Computed values

formula, symmetry, case, observed, theory, remark, result
CaZnP, C2/m, "+3% uniaxial strain along [010], other dimensions held", -, r²SCAN, -, theoretical minimum vertical band gap 1.036 eV
rhombohedral CdAlAsS, #160, -, -, HSE, -, theoretical minimum vertical band gap 2.156 eV
orthorhombic ordered CdS0.4Te0.6, #44, -, -, GW (G0W0@r²SCAN), -, theoretical minimum vertical band gap 1.306 eV
rhombohedral ordered Mg0.4Cd0.6Se, #166, -, -, HSE, -, theoretical minimum vertical band gap 1.531 eV
orthorhombic Mg2CdS2Se, #36, -, -, HSE, -, theoretical minimum vertical band gap 3.409 eV
B7N2P5, I-4m2, -, -, HSE, -, theoretical minimum vertical band gap 1.384 eV; median optical transition energy 7.658 eV
tetragonal copper aluminum ditelluride, #84, -, "CuAlTe2 (chalcopyrite, I-42d): band gap = 2.06 eV (300 K)", HSE, -, theoretical minimum vertical band gap 3.093 eV; orientationally averaged effective hole mass (harmonic average) 0.774 m₀
CdZnS2, R3m, -, -, AM05+U, -, theoretical minimum vertical band gap 1.490 eV
rhombohedral CaPd4O8, #166, in the unit cell of BaPd4O8, -, HISS+SOC, doubtful, theoretical minimum vertical band gap 1.634 eV
monoclinic Cu2ZnGa2S5, #8, (010) plane strained biaxially by +1.2%, -, HSE, -, theoretical minimum vertical band gap 1.663 eV
rhombohedral PdPbBr6, #166, -, -, DD-r²SCANH, -, theoretical minimum vertical band gap 1.149 eV
scheelite strontium tungstate, #88, under uniaxial strain of +0.75% in the [110] direction, -, HSE, -, theoretical minimum vertical band gap 6.054 eV
rhombohedral NaLuO2, #160, in the unit cell of NaScO2, -, B3PW91, -, theoretical minimum vertical band gap 6.412 eV
KTaO3, R-3, -, "KTaO3 (Pm-3m): smallest direct gap = 4.35 eV (single crystal, spectroscopic ellipsometry)", GGA-PBEsol, -, theoretical minimum vertical band gap 4.618 eV
rhombohedral MgLu2HfO6, #148, -, -, HSE, doubtful: two programs disagree under PBEsol, theoretical minimum vertical band gap 6.021 eV
rhombohedral ScCa2BiO6, #146, applied [0001]–[11-20] shear of +1.12%, -, M06-SX, -, theoretical minimum vertical band gap 4.583 eV